[a hybrid's calculation of manganese's light (HSE06 ΔSCF on r2SCAN+U's structure, scaled to measurement)] Ca₂Ge₃O₈ (C2/m, No. 12): Mn²⁺ photoluminescence (PL) energy = 2.103 eV